{"formula": "monoclinic C5H5O2N3", "sg": "P2_1/m", "xc": "r2SCAN+rVV10", "volume [Å³/atom]": 9.1, "experiment": "volume 9.69 Å³/atom (150 K, diffraction)"}
{"formula": "hexagonal RbCdCO3F", "sg": "P-6c2", "case": "p-type conduction", "xc": "HSE06+SOC", "remark": "The holes are so heavy that they may hop rather than move in bands, which the calculation assumes", "Seebeck coefficient at 300 K (doping 1e+18 per cm³) [μV/K]": 850, "Seebeck coefficient at 300 K (doping 1e+19 per cm³) [μV/K]": 652, "Seebeck coefficient at 300 K (doping 1e+20 per cm³) [μV/K]": 453, "Seebeck coefficient at 300 K (doping 1e+21 per cm³) [μV/K]": 255}
{"formula": "SmHoCl3", "sg": "C2/m", "xc": "HSE", "remark": "4f levels left out", "calculated band gap [eV]": 1.18}
{"formula": "C14H16", "sg": "P-1", "xc": "r2SCAN+rVV10", "energy above hull [meV/atom]": 224, "cohesive energy [eV/atom]": 4.79, "density [g/cm³]": 1.26}
{"formula": "trigonal Ag5Ge2O6", "sg": "P-31m", "xc": "r²SCAN", "unscreened plasma energy of free electrons [eV]": 2.36, "least unscreened plasma energy over polarisations [eV]": 1.21, "interband onset [eV]": 0.95, "sunlight absorbed by an opaque piece [%]": 72, "daylight through a 10 nm film [%]": 73, "width of hyperbolic range [eV]": 0.37}
{"formula": "dhcp lanthanum", "sg": "P6_3/mmc", "xc": "r²SCAN", "colour CIELAB (L*)": 89, "colour CIELAB (a*)": -2, "colour CIELAB (b*)": 2, "colour CIELAB (C*)": 3}
{"formula": "RbCl(110) [Fm-3m]/InTaO4(110) [P2/c] junction", "xc": "r2SCAN+rVV10 with HSE06 band edges", "valence offset (film less substrate) [eV]": 0.0358, "conduction offset (film less substrate) [eV]": 0.969}
{"formula": "monoclinic sodium beryllium fluoride (NaBe2F5)", "sg": "C2", "xc": "r²SCAN", "energy above hull [meV/atom]": 37, "cohesive energy [eV/atom]": 4.99, "density [g/cm³]": 2.31}
{"formula": "trigonal AsAl4B3N8", "sg": "P3m1", "xc": "HSE06+D3(BJ)", "calculated smallest direct gap [eV]": 1.863}
{"formula": "orthorhombic ordered In0.5Ga0.5P0.5Sb0.5", "sg": "Pmm2", "case": "+3% biaxial strain in the (100) plane, other dimensions held", "xc": "MS0", "energy relative to the unstrained cell [meV/atom]": 23.58, "mean in-plane stress, positive in tension [GPa]": 4.079}
{"formula": "orthorhombic radium indium oxide (Ra2In2O5)", "sg": "Ima2", "case": "radium vacancy (V_Ra), in the growth that favours it most", "xc": "r2SCAN with HSE06 band edges", "formation energy with Fermi level at valence band top (charge +1) [eV]": 4.55, "formation energy with Fermi level at valence band top (charge -1) [eV]": 4.91, "formation energy with Fermi level at valence band top (charge -2) [eV]": 5.60}
{"formula": "tetragonal intermetallic Zr3Cu", "sg": "P4/mmm", "xc": "GGA-PBEsol", "formation energy [eV/atom]": -0.09}
{"formula": "FrNaCuPo2", "sg": "I-4m2", "xc": "HSE", "formation energy [eV/atom]": -0.48}
{"formula": "trigonal nickel manganese oxide (NiMn2O6)", "sg": "P-31m", "case": "(0001) surface plane, top layer Ni, then 3 O and, on the other side, top layer 3 O, then 2 Mn", "xc": "r²SCAN", "mean surface energy [J/m²]": 1.06, "mean tensile surface stress averaged over directions [N/m]": -1.1}
{"formula": "rhombohedral Nb2CSb", "sg": "R-3m", "xc": "HSE", "calculated band gap [eV]": 0.00}
{"formula": "orthorhombic lutetium nickel silicide (LuNiSi3)", "sg": "Cmmm", "xc": "r²SCAN", "formation energy [eV/atom]": -0.67}
{"formula": "R-3c LaAlO3(01-12) on P-31m CaSb2O6(10-12)", "xc": "r2SCAN+rVV10", "shortest distance across [Å]": 1.88}
{"formula": "Na3Cd2TcO6", "sg": "C2/m", "xc": "r²SCAN", "nearest neighbours (Tc–O) [Å]": 1.96, "nearest neighbours (Cd–O) [Å]": 2.30, "nearest neighbours (Na–O) [Å]": 2.33}
{"formula": "amorphous As10Se76S14", "xc": "r2SCAN+rVV10", "remark": "a learned potential made the glass; this method failed its lab check; its conductivities tend to be low", "Allen-Feldman thermal conductivity (600 K) [W/(m K)]": 0.129}
{"formula": "rhombohedral intermetallic LaCu2Zn", "sg": "R3m", "xc": "r²SCAN", "reflectance (450 nm) [%]": 52, "reflectance (550 nm) [%]": 59, "reflectance (633 nm) [%]": 67, "reflectance (650 nm) [%]": 68}
{"formula": "monoclinic C7H8ClNO3S", "sg": "Cc", "xc": "r2SCAN+SOC", "valence spin splitting [meV]": 1, "conduction spin splitting [meV]": 0.00}
{"formula": "Ta4Rh5", "sg": "I4/mmm", "xc": "r²SCAN", "states at Fermi level with spin-orbit coupling [per eV per atom]": 0.79, "cohesive energy with spin-orbit coupling [eV/atom]": 6.80}
{"formula": "tetragonal calcium palladium tin phosphide (CaPd4SnP2)", "sg": "P4/mmm", "xc": "r²SCAN", "shear modulus [GPa]": 28.4, "Young's modulus [GPa]": 79.2, "Poisson ratio": 0.39, "density [g/cm³]": 7.59, "hydrostatic bulk modulus [GPa]": 123, "universal anisotropy index": 3.6}
{"formula": "(100)-oriented orthorhombic MoNb3CN2 surface", "sg": "Immm", "case": "8.7 Å film", "xc": "r²SCAN", "density of states within about 0.2 eV of the Fermi level [states/eV per atom]": 0.480}
{"formula": "cubic intermetallic TaPtIn", "sg": "F-43m", "xc": "PBEsol on HSE06 bands+SOC", "hole mobility at 300 K (mean over directions) [cm²/(V s)]": 206.6}
{"formula": "Sr2Al2SiO7", "sg": "P21", "xc": "r²SCAN", "remark": "signs depend on the cell's orientation", "second-harmonic coefficient (d22) [pm/V]": -0.28, "second-harmonic coefficient (d14) [pm/V]": 0.16, "second-harmonic coefficient (d16) [pm/V]": -0.14, "second-harmonic coefficient (d23) [pm/V]": 0.11}
{"formula": "monoclinic manganese niobium oxide (Mn2Nb2O7)", "sg": "C2/m", "xc": "r2SCAN+U", "bulk modulus [GPa]": 104}
{"formula": "Ca2Co3Ir2B4", "sg": "Fmmm", "xc": "r²SCAN", "shear modulus [GPa]": 112, "Young's modulus [GPa]": 276, "Poisson ratio": 0.23, "density [g/cm³]": 8.51, "hydrostatic bulk modulus [GPa]": 169, "universal anisotropy index": 0.16}
{"formula": "a-Si0.7Y0.3O1.85 on a GaN substrate", "xc": "r2SCAN with hybrid band edges", "remark": "a learned potential made the glass; this method failed a lab check: barrier for electrons", "electron barrier [eV]": 3.25}
{"formula": "monoclinic intermetallic La3Cu4Al2", "sg": "C2/m", "xc": "r²SCAN", "resistivity times mean free path along worst axis [×10⁻¹⁶ Ω m²]": 20.4}
{"formula": "ZrN(100) [Fm-3m]/TeO2(101) [P4_12_12]", "xc": "r2SCAN+rVV10", "shortest distance across [Å]": 1.99, "interface dipole [eV]": -2.37}
{"formula": "monoclinic nickel palladium telluride (NiPd3Te8)", "sg": "C2/m", "xc": "HSE", "calculated band gap [eV]": 0.00}